We ran DFT-r2SCAN on Ga3Al2AsSb4 (Imm2) (-0.75% uniaxial strain along [010]) and found that its minimum optical phonon frequency ω_min at the Γ point (imaginary modes negative) is 48.52 cm⁻¹.
We ran vdW-DF-cx on magnesium methanide (Fm-3m) (-1.5% biaxial strain in the (001) plane) and found that its minimum optical phonon frequency ω_min at the Γ point (imaginary modes negative) is 360.7 cm⁻¹.
When ZrVB4 (Immm) is calculated with PET-OMat-S (machine-learned potential), the minimum optical phonon frequency ω_min at the Γ point (imaginary modes negative) is 225.7 cm⁻¹.
We ran rev-vdW-DF2 on ε-InSe (P-6m2) (at 4 GPa) and found that its minimum optical phonon frequency ω_min at the Γ point (imaginary modes negative) is 30.69 cm⁻¹, its lattice thermal conductivity (κ_xx + κ_yy + κ_zz)/3 at 300 K is 5.293 W/mK, its κ_L (⊥ c, 300 K) is 6.079 W/mK, its c-axis lattice thermal conductivity at 300 K is 3.720 W/mK and its κ_l,avg (300 K, no isotope scattering) is 5.371 W/mK. As measured, InSe (R3m) at ambient pressure has a thermal conductivity of 0.76 W/(m K) (along c, 295 K, time-domain thermoreflectance) and a thermal conductivity of 8.5 W/(m K) (in the basal plane, 295 K, beam-offset time-domain thermoreflectance).
When Zn6SnO8 (Fm-3m) is calculated with SevenNet-l3i5 (machine-learned potential), the minimum optical phonon frequency ω_min at the Γ point (imaginary modes negative) is 31.09 cm⁻¹.
When TiNbRu3Ga (Amm2) (+1.5% uniaxial strain along [001]) is calculated with DFT-r2SCAN, the minimum optical phonon frequency ω_min at the Γ point (imaginary modes negative) is 123.1 cm⁻¹.
When CuAu-ordered copper indium disulfide (P-4m2) (+3% biaxial strain in the (110) plane) is calculated with DFT-r2SCAN, the minimum optical phonon frequency ω_min at the Γ point (imaginary modes negative) is 65.58 cm⁻¹.
We ran DFT-r2SCAN on In3Ga2AlP6 (P3m1) and found that its minimum optical phonon frequency ω_min at the Γ point (imaginary modes negative) is 40.28 cm⁻¹, its lattice thermal conductivity (κ_xx + κ_yy + κ_zz)/3 at 300 K is 30.20 W/mK, its κ_L (⊥ c, 300 K) is 35.46 W/mK and its κ_l,avg (300 K, no isotope scattering) is 30.59 W/mK.
When Ba2Nb2O7 (C2/m) (at 12 GPa) is calculated with DFT-r2SCAN, the minimum optical phonon frequency ω_min at the Γ point (imaginary modes negative) is 29.80 cm⁻¹.
When Pb3Ge3Si2 (Pmm2) is calculated with PET-OMat-S (machine-learned potential), the minimum optical phonon frequency ω_min at the Γ point (imaginary modes negative) is 14.05 cm⁻¹.
We ran PET-OMat-S (machine-learned potential) on V2Ir3 (I4/mmm) and found that its minimum optical phonon frequency ω_min at the Γ point (imaginary modes negative) is 79.77 cm⁻¹.
When L12 Fe3Ga (+1% biaxial strain in the (001) plane) is calculated with HSE03, the minimum optical phonon frequency ω_min at the Γ point (imaginary modes negative) is 191.5 cm⁻¹.
When InAl3SbAs3 (P3m1) (on the lattice of GaAl3SbAs3) is calculated with DFT-r2SCAN, the minimum optical phonon frequency ω_min at the Γ point (imaginary modes negative) is 40.41 cm⁻¹.
When Zr3SeS5 (R3) is calculated with rVV10, the minimum optical phonon frequency ω_min at the Γ point (imaginary modes negative) is 59.37 cm⁻¹.
We ran DFT-PBEsol on InRh2Si (P4/mmm) and found that its minimum optical phonon frequency ω_min at the Γ point (imaginary modes negative) is 76.50 cm⁻¹, its phonon-induced electrical resistivity parallel to the basal plane at 300 K is 16.96 uOhm cm, its phonon resistivity ρ_ph parallel to c at T = 300 K is 10.65 uOhm cm, its EPC constant λ is 0.320 and its electron mean free path at 300 K is 11.63 nm.
We ran DFT-r2SCAN on Na2PdH6 (Fm-3m) and found that its minimum optical phonon frequency ω_min at the Γ point (imaginary modes negative) is 141.7 cm⁻¹, its average ε_∞ is 3.302, its direction-averaged n(0) is 1.817 and its optical birefringence (extraordinary minus ordinary) is 0.000.